{"compound": "BeZnSe2", "space_group": "Pmn21, no. 31", "method": "r2SCAN", "calculated band gap [eV]": 2.94}
{"compound": "BiScS2", "space_group": "C2/c", "method": "r2SCAN+rVV10", "calculated band gap [eV]": 0.00}
{"compound": "V3NbS10", "space_group": "Pm, no. 6", "method": "HSE06+D3(BJ)", "calculated band gap [eV]": 0.72}
{"compound": "Rh2GaLi3O6", "space_group": "C2/m, no. 12", "method": "HSE06", "calculated band gap [eV]": 3.83}
{"compound": "Zr2N2S", "space_group": "P63/mmc", "observed": "Zr2N2S (P63/mmc): optical gap = 2.9 eV (film, nanostructure, 99 nm, ellipsometry)", "method": "HSE06", "calculated band gap [eV]": 1.42}
{"compound": "Rh3CoNa4O8", "space_group": "R-3m, no. 166", "method": "r2SCAN+U", "calculated band gap [eV]": 1.61}
{"compound": "SnCuPtZr", "space_group": "F-43m, no. 216", "method": "HSE06", "calculated band gap [eV]": 0.00}
{"compound": "Ag3O", "space_group": "P-31m", "method": "HSE06", "calculated band gap [eV]": 0.00}
{"compound": "AuRhNi2Sc4", "space_group": "R-3m, no. 166", "method": "r2SCAN", "calculated band gap [eV]": 0.00}
{"compound": "C4H6AgN3O5", "space_group": "Pnma", "method": "r2SCAN+rVV10", "calculated band gap [eV]": 2.71}
{"compound": "KBe2CrF8", "space_group": "R-3", "method": "HSE06", "calculated band gap [eV]": 6.06}
{"compound": "SnZnCs2Te4", "space_group": "C2/c, no. 15", "method": "HSE06", "calculated band gap [eV]": 1.33}
{"compound": "pyrochlore Tc2Nd2O7", "method": "HSE06", "remark": "4f levels left out", "calculated band gap [eV]": 2.83}
{"compound": "Cs2NdInCl6", "space_group": "P21/c", "method": "r2SCAN+rVV10", "remark": "4f levels left out", "calculated band gap [eV]": 3.47}
{"compound": "monoclinic WO3", "space_group": "P21/c, no. 14", "system": "single point on the r2SCAN geometry", "observed": "band gap = 2.75 eV", "method": "HISS", "calculated band gap [eV]": 3.57}
{"compound": "orthorhombic Bi2S3", "observed": "band gap = 1.3 eV (298 K)", "method": "HSE06, corrected for spin-orbit coupling", "calculated band gap [eV]": 1.60}
{"compound": "Al7InMn3EuTe16", "space_group": "P1, no. 1", "method": "HSE06", "calculated band gap [eV]": 2.17}
{"compound": "C6H7NS", "space_group": "P-1, no. 2", "method": "HSE06", "calculated band gap [eV]": 3.25}
{"compound": "ZrHfCd2N4", "space_group": "Imma, no. 74", "system": "ordering with Imma symmetry, 62% of pairs unlike", "method": "HSE06", "remark": "doubtful", "calculated band gap [eV]": 0.27}
{"compound": "TiNaCsO3", "space_group": "Cmcm, no. 63", "method": "HSE06", "calculated band gap [eV]": 5.16}
{"compound": "CVMo", "space_group": "P3m1, no. 156", "system": "m/n superlattice, m = 1, n = 1", "observed": "CVMo (hexagonal): band gap = 0 eV (a metal, no gap)", "method": "PBEsol", "calculated band gap [eV]": 0.00}
{"compound": "ZnCd5S4Te2", "space_group": "P3m1, no. 156", "method": "HISS", "calculated band gap [eV]": 1.01}
{"compound": "BiGaPd2Hf2", "space_group": "I-42d, no. 122", "method": "HSE06", "calculated band gap [eV]": 0.49}
{"compound": "RhGa9In9Cu17O36", "space_group": "P3m1, no. 156", "method": "r2SCANh", "calculated band gap [eV]": 0.84}
{"compound": "CaSrNBr", "space_group": "R-3m, no. 166", "method": "HSE06", "calculated band gap [eV]": 3.23}
{"compound": "LaSeO3Cl", "space_group": "Pnma, no. 62", "method": "HSE06", "calculated band gap [eV]": 6.09}
{"compound": "LaTeF", "space_group": "P63/mmc", "method": "HSE06", "calculated band gap [eV]": 1.66}
{"compound": "C15HClF10N2O2", "space_group": "Cmc21, no. 36", "method": "r2SCAN+rVV10", "calculated band gap [eV]": 3.28}
{"compound": "Mo4GaS8", "space_group": "F-43m, no. 216", "system": "single point on the r2SCAN geometry", "method": "LAK", "calculated band gap [eV]": 0.40}
{"compound": "ThGaRbBr6", "space_group": "P-31c, no. 163", "method": "r2SCAN+rVV10", "calculated band gap [eV]": 3.51}
{"compound": "CrTi2Te6", "space_group": "C2/m", "method": "HSE06", "calculated band gap [eV]": 0.00}
{"compound": "BeAl2SiO6", "space_group": "I41/amd", "method": "HSE06", "calculated band gap [eV]": 7.80}